{"formula": "AlCdSbSe", "sg": "Cc", "case": "light: sun, lifetime: 1, gap: HSE06, bands: semilocal", "xc": "a photovoltaic cell's simulation (drift-diffusion, with HSE06's gap and AMSET on r²SCAN's bands)", "power conversion efficiency (PCE) under sunlight [%]": 16.6, "open-circuit voltage under solar illumination [V]": 0.84, "short-circuit responsivity under the solar spectrum [mA/W]": 251, "FF (solar illumination) [%]": 79}
{"formula": "IrCu2Al4", "sg": "Cmmm", "xc": "r2SCAN meta-GGA", "elastic stiffness constant C11 [GPa]": 242, "elastic stiffness constant C12 [GPa]": 105, "elastic stiffness constant C13 [GPa]": 100, "elastic stiffness constant C22 [GPa]": 309, "elastic stiffness constant C23 [GPa]": 75.5, "elastic stiffness constant C33 [GPa]": 242}
{"formula": "inverse spinel Fe2CuO4", "sg": "Imma", "xc": "r²SCAN+U", "elastic stiffness constant C44 [GPa]": 70.7, "elastic stiffness constant C55 [GPa]": 70.3, "elastic stiffness constant C66 [GPa]": 48.0}
{"formula": "MgBe2ZnS4", "sg": "P-42m", "case": "-1% biaxial strain in the (001) plane", "xc": "GW (G₀W₀@HSE06)", "theoretical energy gap [eV]": 4.86}
{"formula": "PuCuKS3", "sg": "Cmcm", "xc": "r2SCAN meta-GGA", "DOS effective mass md* of the conduction band [m_e]": 6.6, "effective density of states in the conduction band at 300 K [per cm³]": 4.2e+20, "energy separation to the next conduction band of the same spin [eV]": 0.00, "absolute energy difference between the majority- and minority-spin conduction band edges [eV]": 1.32, "hole effective mass [m_e]": 2.5, "hole DOS effective mass [m_e]": 2.5}
{"formula": "Sn11Ba3", "sg": "Immm", "xc": "r2SCAN meta-GGA", "ε2^inter(3 eV)": 14, "ε2^inter(5 eV)": 4.3}
{"formula": "brownmillerite AlMnCa2O5", "xc": "r2SCAN meta-GGA", "NN Al–O separation [Å]": 1.74, "NN Mn–O separation [Å]": 1.91, "NN Ca–O separation [Å]": 2.30}
{"formula": "NiK2F5", "sg": "P4/mmm", "xc": "r²SCAN+U", "magnetic moment per atom [μ_B/atom]": 0.00}
{"formula": "Pd(001) on Al2O3(0001) (corundum structure)", "xc": "r²SCAN+rVV10 with HSE06 band edges", "n-type Schottky barrier height [eV]": 5.55}
{"formula": "chalcopyrite AlAgTe2", "case": "(100) biaxial strain, ε = +3%", "xc": "HSEsol", "theoretical minimum direct band gap [eV]": 1.860, "expt.": "unstrained AlAgTe2 (chalcopyrite, I-42d): band gap = 2.27 eV (direct)"}
{"formula": "In3PtLa4", "sg": "Pmm2", "xc": "DFT (PBEsol)", "average DOS within approximately ±0.2 eV of the Fermi level [states/eV per atom]": 1.010}
{"formula": "AlFeNb", "sg": "Amm2", "xc": "r2SCAN meta-GGA", "crystallographic density Dx [g/cm^3]": 6.70, "energy above the lowest-energy combination of other phases [meV/atom]": 3, "cohesive energy (E_coh) [eV/atom]": 5.20, "density of states at the Fermi energy [per eV per atom]": 0.57}
{"formula": "Ca4Al6O13 (100) covered by WSi2 (001)", "xc": "r²SCAN+rVV10", "remark": "this method failed a lab check: work of separation", "work of separation [J/m²]": 1.04}
{"formula": "BiAg8Te6", "sg": "R-3", "xc": "r²SCAN+rVV10", "DOS at EF [per eV per atom]": 0.47}
{"formula": "BaMgHfSe4", "sg": "P4/nbm", "xc": "RS-DDH", "theoretical energy gap [eV]": 4.09}
{"formula": "Cr4NbTi", "sg": "F-43m", "xc": "PBEsol+DMFT", "largest persistent d-electron local moment in the paramagnet [μ_B]": 0.171, "max. instantaneous d moment [μ_B]": 1.995, "mass enhancement factor": 1.238}
{"formula": "MgBa2AsP", "sg": "Cmc21", "case": "holes", "xc": "r²SCAN + SOC", "absolute Seebeck coefficient S(T = 600 K) at doping level N = 1e+18 cm⁻³ [μV/K]": 606, "absolute Seebeck coefficient S(T = 600 K) at doping level N = 1e+19 cm⁻³ [μV/K]": 410, "absolute Seebeck coefficient S(T = 600 K) at doping level N = 1e+20 cm⁻³ [μV/K]": 232, "absolute Seebeck coefficient S(T = 600 K) at doping level N = 1e+21 cm⁻³ [μV/K]": 101}
{"formula": "FeGeB2O6", "sg": "P-1", "case": "evaluated at temperature T = 300 K", "xc": "r²SCAN+U", "frequency below which phonons contribute 50% of κL [cm⁻¹]": 107, "frequency below which phonons contribute 90% of κL [cm⁻¹]": 251}
{"formula": "ordered PtS0.5Te1.5", "sg": "C2/m", "case": "sheet, thickness of 2 layers", "xc": "r²SCAN+D3(BJ)", "remark": "doubtful: the gap is so narrow that the bands may be crossed or inverted", "theoretical energy gap [eV]": 0.02}
{"formula": "ordered Ba2SeBr0.5Cl0.5", "sg": "P2/m", "xc": "r²SCAN+rVV10", "volume [Å^3/atom]": 34.5}
{"formula": "Au2YCa2", "sg": "P4/mbm", "xc": "r2SCAN meta-GGA", "unscreened free-electron (Drude) plasma energy [eV]": 2.73, "minimum unscreened plasma energy over polarizations [eV]": 2.40, "lowest plasmon energy ħω_pl [eV]": 3.91, "transparency bandwidth above the plasmon resonance [eV]": 0.00, "plasmonic quality factor −ε1/ε2 at 633 nm": 0.78, "solar absorptance at zero transmittance [%]": 35}
{"formula": "Rb2PbGeI6", "sg": "Fm-3m", "xc": "r²SCAN+rVV10", "Rb 4p electron count per atom (filled states)": 6.0, "barycentre of the filled part of the Rb 4p band referenced to the valence band edge Ev [eV]": -11.71, "Pb 6s electron count per atom (filled states)": 1.9, "barycentre of the filled part of the Pb 6s band referenced to the valence band edge Ev [eV]": -7.95, "Pb 6p electron count per atom (filled states)": 1.7, "Ge 4s electron count per atom (filled states)": 1.9}
{"formula": "NbRhLi4O6", "sg": "C2", "xc": "r2SCAN meta-GGA", "volume [Å^3/atom]": 9.1}
{"formula": "CuRu2MgY4", "sg": "R-3m", "xc": "r2SCAN meta-GGA", "average interband ε₂ between 800 and 2500 nm": 28}
{"formula": "Zn3Au5Ca4", "sg": "Pm", "xc": "r2SCAN meta-GGA", "Ca 3d PDOS at EF (states/eV/Ca atom)": 0.46, "Au 5d PDOS at EF (states/eV/Au atom)": 0.052, "Zn 3d PDOS at EF (states/eV/Zn atom)": 0.005}
{"formula": "AmBa2K3O6", "sg": "C2/m", "xc": "r²SCAN shifted to the HSE06 gap", "theoretical absorption onset energy minus bandgap [eV]": 0.07, "direct absorption onset at α = 10 μm⁻¹ [eV]": 4.22, "direct contribution to the absorption coefficient at 589 nm [per μm]": 0.00, "ideal PCE at 0.5 μm absorber thickness (direct transitions only) [%]": 5.4}
{"formula": "stibiocolumbite (NbSbO4)", "xc": "r²SCAN+D4", "volume [Å^3/atom]": 13.4, "expt.": "volume = 13.47 Å³/atom (diffraction)"}
{"formula": "SnAgCaSr", "sg": "F-43m", "xc": "r2SCAN meta-GGA", "ωp [eV]": 3.80, "Fermi-surface rms average of vF [×10⁵ m/s]": 5.02, "electrical resistivity times electron MFP [×10⁻¹⁶ Ω m²]": 20.4}
{"formula": "Co2TaHf", "sg": "Cmcm", "xc": "r2SCAN meta-GGA", "Hf 5d electron count per atom (filled states)": 3.2, "DOS-weighted average of E − EF over occupied Hf 5d states [eV]": -2.69, "Ta 5d electron count per atom (filled states)": 4.1, "DOS-weighted average of E − EF over occupied Ta 5d states [eV]": -2.52, "Co 3d electron count per atom (filled states)": 7.7, "DOS-weighted average of E − EF over occupied Co 3d states [eV]": -2.64}
{"formula": "Ba2Ca2BiPO", "sg": "I4mm", "xc": "HSE06 + SOC", "S (undoped, 600 K) [μV/K]": -10, "S (undoped, 900 K) [μV/K]": -6}
{"formula": "ScPbLiO4", "sg": "Imma", "xc": "HSE06 hybrid DFT", "theoretical energy gap [eV]": 2.58}
{"formula": "C4H9PO4Se", "sg": "Pc", "xc": "rVV10", "volume [Å^3/atom]": 11.2}